formula & space group & case & functional & remark & result & observed \\
\hline
cubic ordered CdTe0.875Se0.125 & F-43m, #216 & - & r2SCAN+rVV10 & - & modulus of elasticity in shear 13.6 GPa; Young's modulus of elasticity 37.0 GPa; Poisson's ratio ν 0.36; density ρ 5.75 g/cc; bulk modulus B 43.7 GPa; universal elastic anisotropy (AU) 1.1 & - \\
CaIn2As2 & P63/mmc & - & r²SCAN & - & density ρ 5.180 g/cc; mean nearest-neighbor separation 2.768 Å; lattice parameter a 4.177 Å; unit cell dimension c 17.81 Å; ⟨dNN⟩ (In site, 4-fold coordination) 2.726 Å & a = 4.148, c = 17.726 Å (hexagonal EuIn2P2 type, single crystal, 200 K, single-crystal X-ray diffraction) \\
P-3m1 MgBr2(0001) on F-43m InSb(110) & - & - & r2SCAN+rVV10 with HSE06 band edges & - & VBM of MgBr2 relative to InSb -3.37 eV; CBM of MgBr2 relative to InSb 2.00 eV & - \\
LiMoO2 & C2/m & - & r2SCAN+U shifted to the HSE06 gap & - & lowest photon energy with direct absorption coefficient α_dir ≥ 1 μm⁻¹ 3.00 eV; calculated absorption threshold measured from the band-gap energy 0.08 eV; lowest photon energy with direct absorption coefficient α_dir ≥ 10 μm⁻¹ 3.32 eV; direct absorption coefficient at 589 nm 0.00 per μm; photovoltaic efficiency limit of a 0.5 μm film from direct optical transitions 4.4 % & - \\
tetragonal Ti5Rh4Pt & P4/mmm, #123 & (110) slab, 8.2 Å thin film & WC & - & E_vac − EF 3.9 eV & - \\
monoclinic cadmium metasilicate & P21/c, #14 & +1% axial strain in the [010] direction & PBEsol & - & maximum first-shell O–neighbour separation r_max 1.673 Å; mean ε_trans -0.328 % & - \\
CsRbCd2SbP & P-3m1 & on the lattice of CsRbZn2SbP & PET-OMat-S (machine-learned potential) & - & K0 36 GPa & - \\
amorphous Ta69Hf31 oxide & - & - & r2SCAN with HSE06's shift & a learned potential made the glass & calculated band gap energy by the Tauc method 4.869 eV; real part of the refractive index at 633 nm 2.056 & - \\
orthorhombic CdCr2SeS3 & Imm2, #44 & - & r2SCAN+SOC & - & magneto-crystalline anisotropy energy density K_MCA 0.0074 MJ/m³; magnetic anisotropy energy (MAE) 0.0033 meV per magnetic atom; spin part of the magnetisation 0.50 T & - \\
MgGa2Se4 & I-42m & - & r2SCAN+rVV10 & - & E_above_hull 17 meV/atom; atomisation energy per atom 3.58 eV per atom; density ρ 4.58 g/cc & - \\
tetragonal ordered In0.25Ga0.5Al0.25Sb & P-42m, #111 & (001) plane strained biaxially by -1% & r²SCAN & - & lowest ω_opt(Γ) (< 0 if imaginary) 47.83 cm-1 & - \\
TaPd2Pt & P4/mmm & on the lattice of VPd2Pt & r²SCAN & - & electronic DOS in a window of about ±0.2 eV centered on the Fermi energy 1.272 states/eV per atom; avg. Fermi velocity vF 2.506 10⁵ m/s & - \\